- Ag₃La₂Ba in P4/mmm: r²SCAN energy above the ground-state hull 23 meV atom⁻¹, cohesive energy (E_coh) 3.33 eV atom⁻¹, DOS at E_F 0.89 per eV per atom, bare Sommerfeld coefficient 12.60 mJ/(mol K²), D_calc 6.88 g/cc
- Mn₃VHf₂ in R3̄m: r²SCAN energy above the ground-state hull 1 meV atom⁻¹, cohesive energy (E_coh) 4.70 eV atom⁻¹, DOS at E_F 0.62 per eV per atom, bare Sommerfeld coefficient 8.70 mJ/(mol K²), D_calc 10.05 g/cc, ΔE_f with SOC -0.193 eV atom⁻¹
- Sn₂PdLa₂ in C2/m: r²SCAN energy above the ground-state hull 20 meV atom⁻¹, cohesive energy (E_coh) 4.64 eV atom⁻¹, DOS at E_F 0.53 per eV per atom, bare Sommerfeld coefficient 6.25 mJ/(mol K²), D_calc 7.22 g/cc, ΔE_f with SOC -0.941 eV atom⁻¹
- Li2Mg2NiIrSn2 in P-4m2: r²SCAN energy above the ground-state hull 4 meV atom⁻¹, cohesive energy (E_coh) 3.52 eV atom⁻¹, DOS at E_F 0.36 per eV per atom, bare Sommerfeld coefficient 6.80 mJ/(mol K²), D_calc 7.24 g/cc, ΔE_f with SOC -0.401 eV atom⁻¹
- InHg₂AgSe₄ in I4̄2m: r²SCAN+rVV10 energy above the ground-state hull 13 meV atom⁻¹, cohesive energy (E_coh) 2.63 eV atom⁻¹, DOS at E_F 0.003 per eV per atom, bare Sommerfeld coefficient 0.056 mJ/(mol K²), D_calc 6.89 g/cc, ΔE_f with SOC -0.368 eV atom⁻¹
- V₂Mn₈Ba₇O₁₀F₂₃ in Cmmm: r²SCAN+U energy above the ground-state hull 0.0 meV atom⁻¹, DOS at E_F 0.07 per eV per atom, bare Sommerfeld coefficient 8.0 mJ/(mol K²), D_calc 4.78 g/cc
- Al₃FeZr₃Ge₂ in P6̄2m: r²SCAN energy above the ground-state hull 41 meV atom⁻¹, cohesive energy (E_coh) 5.10 eV atom⁻¹, DOS at E_F 0.46 per eV per atom, bare Sommerfeld coefficient 9.81 mJ/(mol K²), D_calc 6.03 g/cc
- Au₂Cu₂Ti in C2/m: r²SCAN energy above the ground-state hull 76 meV atom⁻¹, cohesive energy (E_coh) 4.08 eV atom⁻¹, DOS at E_F 0.46 per eV per atom, bare Sommerfeld coefficient 5.45 mJ/(mol K²), D_calc 12.83 g/cc, ΔE_f with SOC -0.243 eV atom⁻¹
- ScV2Pt9 in P4/mmm: r²SCAN energy above the ground-state hull 5 meV atom⁻¹, cohesive energy (E_coh) 6.09 eV atom⁻¹, DOS at E_F 0.87 per eV per atom, bare Sommerfeld coefficient 24.7 mJ/(mol K²), D_calc 17.41 g/cc, ΔE_f with SOC -0.699 eV atom⁻¹
- NbGe₂ in I4/mmm: r²SCAN energy above the ground-state hull 85 meV atom⁻¹, cohesive energy (E_coh) 4.97 eV atom⁻¹, DOS at E_F 0.29 per eV per atom, bare Sommerfeld coefficient 2.04 mJ/(mol K²), D_calc 8.11 g/cc; vs experiment: NbGe2 (CrSi2 type, P6222): density 8.295 g/cm³ (X-ray density); NbGe2 (P6222): Sommerfeld coefficient 7.35 mJ/(mol K²) (by heat capacity, on a single crystal)
- Mo₃Cs₂As₃ in P6̄m2: r²SCAN+rVV10 energy above the ground-state hull 0.0 meV atom⁻¹, cohesive energy (E_coh) 4.03 eV atom⁻¹, DOS at E_F 0.35 per eV per atom, bare Sommerfeld coefficient 6.72 mJ/(mol K²), D_calc 5.81 g/cc
- Rh in Cmcm: r²SCAN energy above the ground-state hull 107 meV atom⁻¹, cohesive energy (E_coh) 5.33 eV atom⁻¹, DOS at E_F 1.47 per eV per atom, bare Sommerfeld coefficient 3.46 mJ/(mol K²), D_calc 12.29 g/cc; vs experiment: Rh (Fm-3m): cohesive energy 5.98 eV per atom (heat of sublimation), Sommerfeld coefficient 4.9 mJ/(mol K²) (from 1.2 to 2.0 K data), density 12.44 g/cm³ (298 K)
- PtSc₄C₂ in Cmcm: r²SCAN energy above the ground-state hull 69 meV atom⁻¹, cohesive energy (E_coh) 6.05 eV atom⁻¹, DOS at E_F 0.62 per eV per atom, bare Sommerfeld coefficient 10.15 mJ/(mol K²), D_calc 5.86 g/cc, ΔE_f with SOC -0.754 eV atom⁻¹
- Hf5PdSb3 in P63/mcm: r²SCAN energy above the ground-state hull 10 meV atom⁻¹, cohesive energy (E_coh) 5.45 eV atom⁻¹, DOS at E_F 0.58 per eV per atom, bare Sommerfeld coefficient 12.33 mJ/(mol K²), D_calc 12.27 g/cc, ΔE_f with SOC -0.611 eV atom⁻¹
- Sc2HfNi4Ge2Si2 in Immm: r²SCAN energy above the ground-state hull 12 meV atom⁻¹, cohesive energy (E_coh) 5.38 eV atom⁻¹, DOS at E_F 0.54 per eV per atom, bare Sommerfeld coefficient 14.0 mJ/(mol K²), D_calc 7.43 g/cc, ΔE_f with SOC -0.825 eV atom⁻¹
- RuLa₂B₁₀ in Pbam: r²SCAN energy above the ground-state hull 0.0 meV atom⁻¹, cohesive energy (E_coh) 6.47 eV atom⁻¹, DOS at E_F 0.09 per eV per atom, bare Sommerfeld coefficient 2.9 mJ/(mol K²), D_calc 5.70 g/cc
- Al₅Ir₄Mn in P4/mmm: r²SCAN energy above the ground-state hull 35 meV atom⁻¹, cohesive energy (E_coh) 5.86 eV atom⁻¹, DOS at E_F 0.18 per eV per atom, bare Sommerfeld coefficient 4.2 mJ/(mol K²), D_calc 11.79 g/cc, ΔE_f with SOC -0.865 eV atom⁻¹
- Zn₄Ca₃Ge₂ in C2/m: r²SCAN energy above the ground-state hull 20 meV atom⁻¹, cohesive energy (E_coh) 2.71 eV atom⁻¹, DOS at E_F 0.29 per eV per atom, bare Sommerfeld coefficient 6.03 mJ/(mol K²), D_calc 4.56 g/cc
- GdRh3Si2 in P6/mmm: r²SCAN energy above the ground-state hull 51 meV atom⁻¹, cohesive energy (E_coh) 6.01 eV atom⁻¹, DOS at E_F 0.24 per eV per atom, bare Sommerfeld coefficient 3.42 mJ/(mol K²), D_calc 9.04 g/cc
- Pt₃Se₄ in Fd3̄m: r²SCAN energy above the ground-state hull 86 meV atom⁻¹, cohesive energy (E_coh) 4.21 eV atom⁻¹, DOS at E_F 0.27 per eV per atom, bare Sommerfeld coefficient 4.48 mJ/(mol K²), D_calc 10.27 g/cc, ΔE_f with SOC -0.317 eV atom⁻¹
- Bi4Co6O19 in R3: r²SCAN+U energy above the ground-state hull 135 meV atom⁻¹, DOS at E_F 0.21 per eV per atom, bare Sommerfeld coefficient 13.9 mJ/(mol K²), D_calc 7.92 g/cc, ΔE_f with SOC -0.921 eV atom⁻¹
- Au₂Y₂La in P4/mbm: r²SCAN energy above the ground-state hull 73 meV atom⁻¹, cohesive energy (E_coh) 4.52 eV atom⁻¹, DOS at E_F 1.06 per eV per atom, bare Sommerfeld coefficient 12.50 mJ/(mol K²), D_calc 8.93 g/cc, ΔE_f with SOC -0.744 eV atom⁻¹
- Ag₂GeAsSe₄ in P1: r²SCAN energy above the ground-state hull 82 meV atom⁻¹, cohesive energy (E_coh) 2.96 eV atom⁻¹, DOS at E_F 0.50 per eV per atom, bare Sommerfeld coefficient 9.44 mJ/(mol K²), D_calc 6.23 g/cc
- PtGeSe in P2₁/c: r²SCAN energy above the ground-state hull 22 meV atom⁻¹, cohesive energy (E_coh) 4.62 eV atom⁻¹, DOS at E_F 0.005 per eV per atom, bare Sommerfeld coefficient 0.033 mJ/(mol K²), D_calc 9.98 g/cc, ΔE_f with SOC -0.580 eV atom⁻¹; vs experiment: PtGeSe (orthorhombic, Pca21): density 10.52 g/cm³ (X-ray density)